Calculated properties

half-Heusler ScPtSb (F-43m); r²SCAN; computed band gap 0.75 eV
Cu3Ag (P-1); r²SCAN; computed band gap 0.00 eV
LuV2O6 (No. 2); HSE06; computed band gap 2.61 eV
MgHgSn2P4 (No. 82); HSE06+D3; computed band gap 1.55 eV
Tl2Cu2SnS4 (No. 72); HSE06; computed band gap 1.04 eV [measured: band gap 1.4 eV (powder)]
MgNiRuGe (F-43m); r²SCAN; computed band gap 0.00 eV
InSe (indium(II) selenide) (No. 139); r²SCANh; computed band gap 0.33 eV [measured: InSe (hexagonal): band gap 1.32 eV (30 K)]
K3AmF7 (No. 8); HSE06; computed band gap 3.53 eV
Er2ScInO (P4/mmm); HSEsol; computed band gap 0.00 eV
HoMnPS (No. 31); r²SCAN+rVV10 (remark: 4f levels left out); computed band gap 0.65 eV
C11H13ClN2O5S (No. 2); HSE06; computed band gap 3.28 eV
RbLiPtF6 (P312); HSE06; computed band gap 5.04 eV
RbCuTiS3 (P21/m); HSE06; computed band gap 0.96 eV
C15H14ClN5O4 (No. 15); HSE06; computed band gap 3.44 eV
CaEuRh2In4 (Amm2); r²SCAN; computed band gap 0.00 eV
Y2O2Te (yttrium oxytelluride) (No. 139), (110) plane strained biaxially by +2%, remaining dimensions unchanged; DD-PBE0; computed band gap 1.83 eV
Rb2PdH4 (P42/mnm), (100) surface, 8.7 Å film; HISS; computed band gap 4.49 eV
PdNiF6 (R-3); HSE06; computed band gap 3.14 eV
Ca5Cu2Sn5 (Immm); r²SCAN; computed band gap 0.00 eV
In2P2S2Te5Se (P1), +0.5% uniaxial strain along [010]; HSE06; computed band gap 1.43 eV
Hg2Mg3S4Se (No. 160), applied [11-20]–[0001] shear of +1.5%; HSE06; computed band gap 1.51 eV
dimorphite (tetraarsenic trisulfide); HSE06; computed band gap 2.74 eV
HfZrSe3Te (No. 156), +2% isotropic strain within the (0001) plane; rev-vdW-DF2; computed band gap 0.00 eV
Mg30MnTiO32 (P4/mmm); HSE06; computed band gap 1.89 eV
Sr2AgHg2(AsO4)3 (No. 142); r²SCAN; computed band gap 1.42 eV
D019 Fe3Ga (P63/mmc), -1.5% biaxial strain in the (0001) plane; AM05; computed band gap 0.00 eV
C11H12ClN3S2 (No. 2); r²SCAN+rVV10; computed band gap 2.67 eV
LiCa2NTe (No. 123); LAK; computed band gap 0.82 eV
Os2As2TeSe (No. 4); r²SCAN+rVV10; computed band gap 1.32 eV
Cd4CrPaO8 (No. 160); HSE06; computed band gap 2.29 eV
LiTlCl2 (No. 63), +3% isotropic strain within the (010) plane; PBEsol; computed band gap 3.35 eV
ScMnSi (Pnma); HSE06; computed band gap 0.00 eV